Crystal	Space group	Case	Functional	Remark	Result	experiment
Al1 Hf2 N5 Ti1 W1	#44	-	PBEsol+DMFT	-	Sommerfeld coefficient 8.56 mJ/(mol K²)	-
K1 Pr1 Se4 Si1	#4	-	r²SCAN+rVV10	-	C_v(50 K) 71.4 J/(mol K); C_v(100 K) 119.7 J/(mol K); C_v(200 K) 151.9 J/(mol K); C_v(298 K) 163.1 J/(mol K); C_v(600 K) 171.5 J/(mol K); C_v(1000 K) 173.6 J/(mol K)	-
Gd2 Mo1 O12 Se3	#2	-	r2SCAN	-	C_v(50 K) 61 J/(mol K); C_v(100 K) 155 J/(mol K); C_v(200 K) 275 J/(mol K); C_v(298 K) 340 J/(mol K); C_v(600 K) 412 J/(mol K); C_v(1000 K) 436 J/(mol K)	-
Al1 Li1 Rh2	#225	-	PBEsol+DMFT	-	Sommerfeld coefficient 4.444 mJ/(mol K²)	-
a-(HfO2)0.54(Al2O3)0.241(La2O3)0.219	-	-	r²SCAN+rVV10	a learned potential made the glass	phonon entropy at 300 K 2.43 k_B per atom; ZPE 69.1 meV per atom	-
Au1 Ba2 P3	#69	-	r²SCAN+rVV10	-	energy above the convex hull 121 meV per atom; E_coh per atom 4.06 eV per atom; DOS(E_F) 0.33 per eV per atom; bare Sommerfeld coefficient 4.74 mJ/(mol K²); calculated density 5.92 g/cm3; formation energy with SOC -0.914 eV per atom	-
Ag1 As1 Hg1 S3	#9	-	r2SCAN	-	vibrational entropy at 50 K 51.6 J/(mol K); vibrational entropy at 100 K 105.0 J/(mol K); vibrational entropy at 200 K 183.6 J/(mol K); vibrational entropy at 298 K 237.6 J/(mol K); vibrational entropy at 600 K 337.8 J/(mol K); vibrational entropy at 1000 K 413.4 J/(mol K)	-
K3Sb	P63/mmc	-	PBEsol	-	entropy S at T = 298.15 K 204.04 J/(mol K)	-
Mo1 Se8 Ta1 Ti2	#8	-	PBEsol+DMFT	-	Sommerfeld coefficient 29.45 mJ/(mol K²)	-
Cr2As3	C2/m	-	r2SCAN	-	energy above the convex hull 96 meV per atom; E_coh per atom 3.35 eV per atom; DOS(E_F) 0.23 per eV per atom; bare Sommerfeld coefficient 2.65 mJ/(mol K²); calculated density 6.33 g/cm3	-
Cu2 Ge4 O13 Sc2	#11	-	r2SCAN	-	vibrational entropy at 50 K 27 J/(mol K); vibrational entropy at 100 K 99 J/(mol K); vibrational entropy at 200 K 256 J/(mol K); vibrational entropy at 298 K 393 J/(mol K); vibrational entropy at 600 K 697 J/(mol K); vibrational entropy at 1000 K 947 J/(mol K)	-
Mg1 N1 O1 Sc1	#123	-	PET-OMAD-S (machine-learned potential)	-	entropy S at T = 298.15 K 61.56 J/(mol K)	-
ZnSeO4	Cmcm	-	r2SCAN	-	vibrational entropy at 50 K 9.0 J/(mol K); vibrational entropy at 100 K 32.4 J/(mol K); vibrational entropy at 200 K 81.0 J/(mol K); vibrational entropy at 298 K 120.6 J/(mol K); vibrational entropy at 600 K 207.6 J/(mol K); vibrational entropy at 1000 K 279.6 J/(mol K)	-
Ir6 O19 Sr4	#197	-	r2SCAN	-	energy above the convex hull 0.0 meV per atom; E_coh per atom 5.14 eV per atom; DOS(E_F) 0.20 per eV per atom; bare Sommerfeld coefficient 13.6 mJ/(mol K²); calculated density 7.53 g/cm3; formation energy with SOC -1.582 eV per atom	-
Y2Ni2Sn	-	(100) film, about 7 Å thick (on the ordered crystal's own axes), with Ir for the outermost Ni	PBEsol+DMFT	-	Sommerfeld coefficient 8.680 mJ/(mol K²)	-
Pa2 Rh1 Se6 Tl3	#12	-	r²SCAN+rVV10	-	energy above the convex hull 24 meV per atom; E_coh per atom 4.61 eV per atom; DOS(E_F) 0.38 per eV per atom; bare Sommerfeld coefficient 10.6 mJ/(mol K²); calculated density 9.02 g/cm3; formation energy with SOC -1.022 eV per atom	-
Al2 Au1 Nb1	#123	-	PBEsol+DMFT	-	Sommerfeld coefficient 3.600 mJ/(mol K²)	-
Al1 O4 W1	#12	-	PET-OMAD-S (machine-learned potential)	-	lowest optical-branch frequency at the BZ center (negative for an imaginary mode) 163.3 cm^-1; isotropically averaged linear thermal expansion coefficient (TEC) at 300 K 4.120 10⁻⁶/K; overall Grueneisen parameter (T = 300 K) 1.042; constant-pressure heat capacity at 300 K 104.76 J/(mol K); entropy S at T = 298.15 K 83.88 J/(mol K)	-
Ag4 Mg5 Pd6 Si16	#216	-	r²SCAN, quasi-harmonic to first order, at constant pressure, with the electrons' part, if any	-	C_p(300 K) from r2SCAN 725 J/(mol K)	-
Au3 Ge1 Sn2	#36	-	r2SCAN	-	energy above the convex hull 76 meV per atom; E_coh per atom 3.46 eV per atom; DOS(E_F) 0.40 per eV per atom; bare Sommerfeld coefficient 5.64 mJ/(mol K²); calculated density 11.15 g/cm3; formation energy with SOC -0.024 eV per atom	-
Al1 Pt6 V1	#123	-	r2SCAN	-	energy above the convex hull 0.0 meV per atom; E_coh per atom 5.93 eV per atom; DOS(E_F) 0.61 per eV per atom; bare Sommerfeld coefficient 11.52 mJ/(mol K²); calculated density 17.58 g/cm3; formation energy with SOC -0.620 eV per atom	-
orthorhombic SnS	#62	pressurized to 4.5 GPa	r2SCAN	-	lowest optical-branch frequency at the BZ center (negative for an imaginary mode) 43.71 cm^-1; isotropically averaged linear thermal expansion coefficient (TEC) at 300 K 8.613 10⁻⁶/K; overall Grueneisen parameter (T = 300 K) 0.771; constant-pressure heat capacity at 300 K 47.36 J/(mol K); entropy S at T = 298.15 K 73.16 J/(mol K)	SnS (Pnma) at ambient pressure: heat capacity = 49.3 J/(mol K) (298 K); SnS (orthorhombic, Pnma) at ambient pressure: standard entropy = 77 J/(mol K) (298 K); SnS (α, Pnma) at ambient pressure: linear thermal expansion coefficient = 14.1 10⁻⁶/K (300 K, average over axes)
cubic ZrC	-	-	PBEsol	-	isotropically averaged linear thermal expansion coefficient (TEC) at 300 K 5.445 10⁻⁶/K; overall Grueneisen parameter (T = 300 K) 1.580; constant-pressure heat capacity at 300 K 37.88 J/(mol K); entropy S at T = 298.15 K 32.66 J/(mol K)	linear thermal expansion coefficient = 6.93 10⁻⁶/K (293 to 1273 K, push-rod dilatometry), heat capacity = 37.9 J/(mol K) (298 K), standard entropy = 33.3 J/(mol K) (cubic, 298 K)
Ag2 S3 Sn1 Zn1	#4	-	PET-MAD, harmonic, on a structure that the potential relaxed and DFT didn't	-	ω_upper/ω_lower of the lowest phonon gap (MLIP, 1 if none) 1.37; zero-point vibrational energy (ZPVE) from a machine-learning interatomic potential 29.7 meV per atom; vibrational entropy at 298 K by a learned potential 272.3 J/(mol K)	-
Si1 Sn6 Ti10	#162	-	r2SCAN	-	energy above the convex hull 0.0 meV per atom; E_coh per atom 4.66 eV per atom; DOS(E_F) 0.67 per eV per atom; bare Sommerfeld coefficient 26.9 mJ/(mol K²); calculated density 6.44 g/cm3; formation energy with SOC -0.477 eV per atom	-
La4 P9 Rh8	#63	-	r2SCAN	-	energy above the convex hull 0.0 meV per atom; E_coh per atom 5.49 eV per atom; DOS(E_F) 0.40 per eV per atom; bare Sommerfeld coefficient 19.7 mJ/(mol K²); calculated density 7.65 g/cm3	-
C3 Ca4 N2 Ni3	#12	-	r2SCAN	-	energy above the convex hull 72 meV per atom; E_coh per atom 5.02 eV per atom; DOS(E_F) 0.40 per eV per atom; bare Sommerfeld coefficient 11.3 mJ/(mol K²); calculated density 3.74 g/cm3	-
Ga3 Mg1 Sc2	#69	-	r2SCAN	-	energy above the convex hull 52 meV per atom; E_coh per atom 3.56 eV per atom; DOS(E_F) 0.46 per eV per atom; bare Sommerfeld coefficient 6.48 mJ/(mol K²); calculated density 4.85 g/cm3	-
Al1 Cr1 Mn1 W1	#216	-	PBEsol+DMFT	-	Sommerfeld coefficient 26.616 mJ/(mol K²)	-
an amorphous solid of 24.0% Y2O3, 21.0% Al2O3, 55.0% SiO2 by moles	-	-	r²SCAN+rVV10	a learned potential made the glass	phonon entropy at 300 K 1.96 k_B per atom; ZPE 87.0 meV per atom	-
Ba1 P1 Rh1 Sr1	#38	-	r²SCAN+rVV10	-	energy above the convex hull 35 meV per atom; E_coh per atom 4.25 eV per atom; DOS(E_F) 0.13 per eV per atom; bare Sommerfeld coefficient 1.24 mJ/(mol K²); calculated density 5.62 g/cm3	-
TiVN	Cmmm	-	PBEsol+DMFT	-	Sommerfeld coefficient 7.503 mJ/(mol K²)	-